Simulation summary

WNi₄Cu (#12) / r²SCAN / energy above hull: 91 meV/atom / cohesive energy: 5.04 eV/atom / states at Fermi level: 0.84 per eV per atom / unenhanced Sommerfeld coefficient: 11.88 mJ/(mol K²) / density: 11.69 g/cm³ / formation energy with spin-orbit coupling: 0.043 eV/atom
Sr₂LaZn₆ (#191) / r²SCAN / energy above hull: 21 meV/atom / cohesive energy: 2.09 eV/atom / states at Fermi level: 0.83 per eV per atom / unenhanced Sommerfeld coefficient: 17.55 mJ/(mol K²) / density: 5.37 g/cm³
CoPtCu₄ (#164) / PBEsol+DMFT / electronic heat capacity coefficient γ: 49.302 mJ/(mol K²)
niobium(II) oxide (NbO) (#221) / r²SCAN / volume at 300 K: 12.60 Å³/atom / density at 300 K: 7.17 g/cm³ / static bulk modulus: 258 GPa / bulk modulus at 0 K: 253 GPa / bulk modulus at 300 K: 251 GPa / heat capacity at constant pressure at 300 K: 41.0 J/(mol K) [expt.: volume = 12.44 Å³/atom (diffraction), density = 7.3 g/cm³ (cubic, theoretical density), heat capacity = 9.86 cal/(mol K) (298 K)]
PdCuGa5 (C2/c) / r²SCAN / energy above hull: 122 meV/atom / cohesive energy: 3.29 eV/atom / states at Fermi level: 0.21 per eV per atom / unenhanced Sommerfeld coefficient: 3.43 mJ/(mol K²) / density: 7.46 g/cm³
Hf₃Rh₂In₃ (#189) / PBEsol+DMFT / electronic heat capacity coefficient γ: 7.008 mJ/(mol K²)
LaNi₃PdB (#191) / r²SCAN / energy above hull: 1 meV/atom / cohesive energy: 5.20 eV/atom / states at Fermi level: 0.42 per eV per atom / unenhanced Sommerfeld coefficient: 6.00 mJ/(mol K²) / density: 8.69 g/cm³
columbium (Nb) (#66) / r²SCAN / energy above hull: 146 meV/atom / cohesive energy: 6.29 eV/atom / states at Fermi level: 0.97 per eV per atom / unenhanced Sommerfeld coefficient: 2.29 mJ/(mol K²) / density: 8.34 g/cm³ [expt.: Nb (bcc, Im-3m): cohesive energy = 721.3 kJ/mol (heat of sublimation), Sommerfeld coefficient = 7.8 mJ/(mol K²), density = 8.58 g/cm³]
Mn₆Ga₃C₂N (#12) / r²SCAN / energy above hull: 66 meV/atom / cohesive energy: 4.20 eV/atom / states at Fermi level: 0.36 per eV per atom / unenhanced Sommerfeld coefficient: 10.2 mJ/(mol K²) / density: 6.84 g/cm³
Ca3PtZn (P21/c) / r²SCAN / energy above hull: 68 meV/atom / cohesive energy: 3.22 eV/atom / states at Fermi level: 0.62 per eV per atom / unenhanced Sommerfeld coefficient: 7.35 mJ/(mol K²) / density: 4.73 g/cm³ / formation energy with spin-orbit coupling: -0.529 eV/atom
PdPt₂As (#63) / r²SCAN / energy above hull: 58 meV/atom / cohesive energy: 4.80 eV/atom / states at Fermi level: 0.33 per eV per atom / unenhanced Sommerfeld coefficient: 3.12 mJ/(mol K²) / density: 14.77 g/cm³ / formation energy with spin-orbit coupling: -0.190 eV/atom
BaHf(BO₃)₂ (#167) / r2SCAN, harmonic, at constant volume / harmonic heat capacity at 298 K by r2SCAN: 163 J/(mol K)
Sr₄InP (#15) / r²SCAN / energy above hull: 60 meV/atom / cohesive energy: 2.86 eV/atom / states at Fermi level: 0.22 per eV per atom / unenhanced Sommerfeld coefficient: 3.06 mJ/(mol K²) / density: 3.61 g/cm³
TiFeIrAl (#216) / r²SCAN / vibrational entropy (50 K): 4.0 J/(mol K) / vibrational entropy (100 K): 20.4 J/(mol K) / vibrational entropy (200 K): 61.6 J/(mol K) / vibrational entropy (298 K): 94.4 J/(mol K) / vibrational entropy (600 K): 159.2 J/(mol K) / vibrational entropy (1000 K): 209.2 J/(mol K)
Y₄GaPSe₂ (#10) / r²SCAN / energy above hull: 43 meV/atom / cohesive energy: 5.17 eV/atom / states at Fermi level: 0.20 per eV per atom / unenhanced Sommerfeld coefficient: 3.84 mJ/(mol K²) / density: 5.24 g/cm³
Zr₂ZnAl₂ (#12) / r²SCAN / energy above hull: 53 meV/atom / cohesive energy: 4.49 eV/atom / states at Fermi level: 0.61 per eV per atom / unenhanced Sommerfeld coefficient: 7.20 mJ/(mol K²) / density: 5.41 g/cm³
BaMn2Sn2 (I4/mmm) / r²SCAN / vibrational entropy (50 K): 32.0 J/(mol K) / vibrational entropy (100 K): 86.0 J/(mol K) / vibrational entropy (200 K): 160.5 J/(mol K) / vibrational entropy (298 K): 208.0 J/(mol K) / vibrational entropy (600 K): 294.0 J/(mol K) / vibrational entropy (1000 K): 357.0 J/(mol K)
RuPt₅ (#12) / r²SCAN / energy above hull: 28 meV/atom / cohesive energy: 5.77 eV/atom / states at Fermi level: 1.40 per eV per atom / unenhanced Sommerfeld coefficient: 19.86 mJ/(mol K²) / density: 19.79 g/cm³ / formation energy with spin-orbit coupling: 0.017 eV/atom
HfRhCo₄ (#216), lattice parameters set to NbRhCo₄ values / PBEsol+DMFT / electronic heat capacity coefficient γ: 70.32 mJ/(mol K²)
TiFe₃Rh₄ (#123) / r²SCAN / energy above hull: 48 meV/atom / cohesive energy: 5.44 eV/atom / states at Fermi level: 0.96 per eV per atom / unenhanced Sommerfeld coefficient: 18.16 mJ/(mol K²) / density: 9.52 g/cm³
beta-K2SO4-type caesium tetrachlorozincate (Cs2ZnCl4) / r2SCAN+rVV10 / vibrational entropy (50 K): 72.8 J/(mol K) / vibrational entropy (100 K): 152.6 J/(mol K) / vibrational entropy (200 K): 255.5 J/(mol K) / vibrational entropy (298 K): 320.6 J/(mol K) / vibrational entropy (600 K): 440.3 J/(mol K) / vibrational entropy (1000 K): 528.5 J/(mol K)
Fe₈Sn (#139) / PBEsol+DMFT / electronic heat capacity coefficient γ: 89.262 mJ/(mol K²)
tetragonal chromium monoboride (CrB) / PBEsol+DMFT / electronic heat capacity coefficient γ: 2.920 mJ/(mol K²)
Cr₅Mn₄ (#139) / r²SCAN / energy above hull: 41 meV/atom / cohesive energy: 3.33 eV/atom / states at Fermi level: 0.65 per eV per atom / unenhanced Sommerfeld coefficient: 13.68 mJ/(mol K²) / density: 6.30 g/cm³